We ran r2SCAN meta-GGA on TlK3F6 (space group P21/c, No. 14) and found that its electric field gradient Vzz at Tl is 3.62 ×10²¹ V/m² and its Tl-site field-gradient asymmetry parameter is 0.32.
When Zr3Ba4O10 (space group I4/mmm, No. 139) (evaluated at temperature T = 300 K) is calculated with r2SCAN meta-GGA, the 50% thermal conductivity accumulation frequency is 102 cm-1 and the 90% thermal conductivity accumulation frequency is 305 cm-1.
When Cl on O's site in CaAl2O4 (space group P21/c) (site 4e at 0.49 0.66 0.56, in the growth that favours it most) is calculated with r2SCAN with HSE06 band edges, the defect formation energy at mid-gap is 1.67 eV.
We ran r2SCAN + SOC on hole carriers in Nb2CaO6 (space group C2/m, No. 12) and found that its peak τ-scaled power factor σS²/τ at 300 K is 12 ×10¹⁰ W/(m K² s), its peak τ-scaled power factor σS²/τ at 600 K is 30 ×10¹⁰ W/(m K² s) and its peak τ-scaled power factor σS²/τ at 900 K is 35 ×10¹⁰ W/(m K² s).
When ordered Hf0.5Ti0.5SeTe (space group Pm, No. 6) is calculated with r2SCAN+D3(BJ), the shortest bond length from Te to its first coordination sphere is 2.794 angstrom and the longest Te bond length in the first coordination shell is 2.876 angstrom.
We ran r2SCAN meta-GGA on Sr2Zn5Ge (space group Cmcm) and found that its magnetization M is 0.05 Bohr magnetons per atom.
We ran HSE06 hybrid DFT on As5Te7I (space group Cm) and found that its theoretical minimum direct energy gap is 0.79 eV, its theoretical E_gap with SO coupling is 0.59 eV and its theoretical direct gap Eg,dir with spin-orbit coupling included is 0.62 eV.
When VIn3O7 (space group R3m, No. 160) is calculated with HSE06 hybrid DFT, the lattice parameter a is 8.666 angstrom, the c-axis length is 7.524 angstrom, the density ρ is 5.165 g/cc, the mean NN distance is 1.888 angstrom, the shortest bond length from In to its first coordination sphere is 2.048 angstrom and the longest In bond length in the first coordination shell is 2.281 angstrom.
When Li3Ge (space group Fm-3m, No. 225) is calculated with DFT (PBEsol), the lattice parameter a is 6.159 angstrom, the density ρ is 2.657 g/cc and the mean NN distance is 2.667 angstrom.
When Mg2MnPd6 (space group P42/mnm) is calculated with r2SCAN + SOC, the spin part of the magnetisation is 0.38 T.
When PdFe3Cu2O8 (space group R-3m, No. 166) is calculated with r2SCAN+U, the magnetization M is 0.00 Bohr magnetons per atom.
When an Ag-on-Tm antisite in AgTmSe2 (space group P212121, No. 19) (defect formation energy minimized over growth conditions) is calculated with r2SCAN with HSE06 band edges (remark: further charges may be stable), the ΔEf(q = -1) with the Fermi energy at the VBM is 1.54 eV and the ΔEf(q = -2) with the Fermi energy at the VBM is 1.76 eV.
We ran r2SCAN+rVV10 on an Y3As2Te(10-12) slab (space group P-3m1, No. 164) (terminated by Y over YAs2Te) and found that its shift of the outer Y atoms toward the vacuum, relative to the slab midplane is -0.21 angstrom.
When LiB3S5 (space group P1) is calculated with r2SCAN meta-GGA, the cell volume per atom is 18.2 Å³ per atom.
When Ca5Sr2Ba4 (space group Pbam, No. 55) is calculated with r2SCAN meta-GGA, the electric field gradient Vzz at Sr is 0.97 ×10²¹ V/m², the Sr-site field-gradient asymmetry parameter is 0.84, the magnitude of CQ(Sr) is 7.19 MHz and the highest nuclear quadrupole resonance frequency of strontium is 1.13 MHz.
We ran PET-OMat-S (machine-learned potential) on AuHgGa2 (space group Cmcm) and found that its cell volume per atom is 20.7 Å³ per atom.
We ran r2SCAN+rVV10 on C10H10N2 (space group Fdd2, No. 43) and found that its cell volume per atom is 8.9 Å³ per atom. Experiment gives C10H10N2 (Fdd2) a volume of 9.29 Å³/atom (100 K, diffraction).
When C4H14F5InN2 (space group Ibam, No. 72) is calculated with r2SCAN+rVV10, the K0 is 33 GPa.
We ran PET-MAD-S 1.6 (machine-learned potential) on PbHgS2 (space group P4/mmm) and found that its cell volume per atom is 24.1 Å³ per atom.
When ZrTa3Ru4 (space group Pmmm) is calculated with r2SCAN meta-GGA, the electric field gradient Vzz at Zr is -3.55 ×10²¹ V/m², the Zr-site field-gradient asymmetry parameter is 0.79, the magnitude of CQ(Zr) is 15.1 MHz and the highest nuclear quadrupole resonance frequency of zirconium is 4.14 MHz.
When Y2WO6 (space group P212121) is calculated with r2SCAN meta-GGA, the elastic stiffness constant C44 is 64.1 GPa, the elastic stiffness constant C55 is 63.6 GPa and the elastic stiffness constant C66 is 70.6 GPa.
We ran HSE06 hybrid DFT on a neutral V vacancy (6-fold site) in MgV4O10 (space group P-1) (30-atom cell, from the pure elements) and found that its energy of formation is 10.08 eV.
We ran r2SCAN+rVV10 with HSE06 band edges on CdZnTe2 (100) (P-4m2) [zincblende (110)] with a ZrSi2 (001) (Cmcm) overlayer (remark: this method failed a lab check: a barrier's change between two metals on one substrate) and found that its Schottky barrier height for electrons is 0.53 eV and its Schottky barrier height for holes is 1.00 eV.
We ran N12 on AlCuI4 (space group I-4, No. 82) and found that its K0 is 4 GPa.